Calculated properties

ZrGeO4 (space group I41/a) by AFQMC on the volume (with the RPA's size correction) → AFQMC bulk modulus 240 GPa, AFQMC equilibrium volume 10.39 Å³ per atom, volume correction ΔV/V from AFQMC -0.9 % [measured: bulk modulus 238 GPa, volume 10.41 Å³/atom (diffraction)]